DFT results

Within r2SCAN shifted to the HSE06 gap, ZrNF (#166) is found to have a long-wavelength refractive index of 2.33, an electronic part of the relative permittivity (εel) of 5.42, a refractive index at 589 nm of 2.41, a long-wavelength refractive-index anisotropy of 0.143, a double refraction for 589 nm light of 0.162 and an Abbe number (νd) of 22.
Within PBEsol, BaFe2SbAs (I4mm) is found to have a B0 of 74 GPa.
Within r2SCAN+rVV10 shifted to the HSE06 gap, RbAgAuBr6 (#1) is found to have an index of refraction at 589 nm for light polarized 42° from the c-axis of 1.81, a real part of the refractive index at 589 nm with the electric field 21° off the a axis of 2.41 and a 589 nm refractive index along an indicatrix axis inclined at 37° to b of 2.76.
Ga2S3 (Cmc21) was studied in r2SCAN+D3(BJ), where its ΔHf equals -0.8 eV/atom. Experiment gives Ga2S3 (Cc) a formation enthalpy of -516 kJ/mol (298 K, thermochemical tables).
Within r2SCAN, Sr3AgAu2 (#65) is found to have a plasma frequency ωp of 5.46 eV, a √⟨v_F²⟩ of 6.69 ×10⁵ m/s, a ρ·λ of 11.7 ×10⁻¹⁶ Ω m², a minimum plasma frequency of 5.32 eV, a plasma frequency along the direction where it is highest of 5.70 eV and a resistivity × MFP along the best axis of 11.1 ×10⁻¹⁶ Ω m².
a cubic Al(100)/tetragonal ZnIn2Se4(100) stack was studied in r2SCAN+rVV10 (remark: this method failed a lab check: work of separation), where its work of separation W_sep equals 0.725 J/m^2.
Within HSE06, USbTe (#129) is found to have a mean density of states in a window of roughly ±0.2 eV centred on EF of 0.406 states/eV per atom, a spin polarization near the Fermi level of 49.09 % and a largest on-site spin moment of 2.618 μB. Experimentally, it has an ordered moment of 1.93 μB (tetragonal P4/nmm, single crystal, for U, magnetization).
Within PET-OMat-S (machine-learned potential), Al4RuCo4Ni (#123) is found to have a volume per atom of 12 Å3/atom.
HfMnFe4 (#216) was studied in r2SCAN, where its maximum atomic magnetic moment μ_max equals 3.61 μB, its magnetic polarization J equals 1.67 T, its absolute spin polarisation at the Fermi level equals 3 % and its E(lowest non-FM order) − E(FM) equals 131 meV per magnetic atom.
Sb on Se's site in Na3SiSe4 (P21/c) (site 4e at 0.48 0.15 0.22) was studied in r2SCAN+rVV10 with HSE06 band edges, where its zero-phonon line for hole capture in charge state -1 equals 1.65 eV, its relaxation energy E_rel (hole capture, initial charge -1) equals 0.49 eV, its mean phonon energy Eph for capture of a hole by the -1 charge state equals 28 meV, its lower bound on the Huang–Rhys factor S for hole capture in charge state -1 equals 17.6, its classical NMP hole-capture barrier (initial charge state -1) equals 0.69 eV and its peak emission energy Eem for hole capture at charge -1 (if radiative) equals 1.16 eV.
Within HSE06, 4H-AlN (P63mc) is found to have a computed band gap Eg of 5.3 eV. In the lab, AlN (4H, P63mc) shows a band gap of 5.9 eV (film, 298 K, approximate value, epitaxial layer on 4H-SiC, reflectance spectra).
Within r2SCAN, Cs2Pt3S4 (#69) is found to have a ΔHf of -0.9 eV/atom.
rhombohedral GeTe (temperature: 300) was studied in Boltzmann equation in r2SCAN+rVV10, where its average lattice thermal conductivity at room temperature from the Boltzmann transport equation with r2SCAN equals 3.88 W m-1 K-1, its minimum over directions of the lattice thermal conductivity κl at room temperature from r2SCAN Boltzmann transport equals 2.74 W m-1 K-1, its lattice thermal conductivity anisotropy ratio κ_max/κ_min at room temperature (BTE, r2SCAN) equals 1.62, its average phonon linewidth-to-frequency ratio at room temperature from the Boltzmann transport equation with r2SCAN equals 1.60 % and its proportion of κL due to wave-like phonon tunnelling at room temperature (Boltzmann equation, r2SCAN) equals 2.00 %. Measurements on it find a thermal conductivity of 1.75 W/(m K) (polycrystal, 295 K, less the electrons' part, laser flash).
Within r2SCAN shifted to the HSE06 gap, RbH2PO3S (#8) is found to have a long-wavelength refractive index of 1.66, an electronic part of the relative permittivity (εel) of 2.76, a refractive index at 589 nm of 1.68, a long-wavelength refractive-index anisotropy of 0.124, a double refraction for 589 nm light of 0.133 and an Abbe number (νd) of 46.
Ca(NH2)2 (#14) was studied in r2SCAN, where its average Bader volume of Ca equals 12.6 Å^3, its average Bader volume of N equals 18.1 Å^3 and its average Bader volume of H equals 4.6 Å^3.
Within r2SCAN, a neutral La-on-Ac antisite defect (La_Ac) in Cs2AcLaS4 (#10) (32-atom simulation cell) is found to have an average nearest-neighbor outward relaxation at the defect site of -0.068 Å and a largest displacement of a host atom of 0.070 Å.
Within r2SCAN, K2Na2Sm4Nb2O13 (C2/c) is found to have a volume per atom of 15 Å3/atom. Experimentally, K2Na2Sm4Nb2O13 (C2/c) has a volume of 14.97 Å³/atom (294 K, diffraction).
Sc11Nb3O24 (#1) was studied in r2SCAN, where its energy above the convex hull equals 8 meV atom⁻¹, its cohesion energy equals 7.08 eV/atom and its ρ equals 4.45 g cm⁻³.
Within r2SCAN, Al4Pb (#164) is found to have a mean density of states in a window of roughly ±0.2 eV centred on EF of 0.429 states/eV per atom.
W2Co3Rh3 (#6) was studied in r2SCAN, where its computed Eg^SOC equals 0.00 eV.
rock-salt TbTe was studied in r2SCAN+rVV10, where its ΔHf equals -1.6 eV/atom. Experiment gives TbTe (Fm-3m) a formation enthalpy of -340 kJ/mol (powder, 298 K, EMF of concentration cells).
A (111)-oriented surface of Ca2Rh6B (#225) (18.7 Å thin film) was studied in r2SCAN+rVV10, where its E_vac − EF equals 4.0 eV.
Within r2SCAN, ScZr7 (Immm) is found to have a ΔHf of 0.0 eV/atom.
a cubic Au(111) contact on tetragonal KInTe2(100) was studied in r2SCAN+rVV10 with HSE06 band edges (remark: this method failed a lab check: a barrier's change between two metals on one substrate), where its n-type SBH equals 0.287 eV and its p-type SBH equals 1.32 eV.